formula; symmetry; method; result; measured
K₃Ni₆Ge₂P₄; Cm; PBEsol, quasi-harmonic to first order; "direction-averaged linear CTE at 300 K from PBEsol 17.3 ppm/°C; PBEsol mean coefficient of linear thermal expansion (CLTE) between 300 and 1000 K 18.0 ppm/°C; GGA-PBEsol mean Grüneisen coefficient at 300 K 0.92"; -
Li₂CoOS; P4/mmm; r²SCAN; "density 3.58 g/cm³; decomposition energy ΔE_d (compound minus competing phases) 95 meV atom⁻¹; cohesive energy E_c 4.07 eV per atom"; -
cubic Laves phase YIr₂; -; PET-OMAD-S (machine-learned potential); atomic volume 17.5 Å³ per atom; volume 17.58 Å³/atom (diffraction)
K₂NiF₆ (potassium hexafluoronickelate); Fm-3m; PBEsol; calculated bandgap energy 1.65 eV; -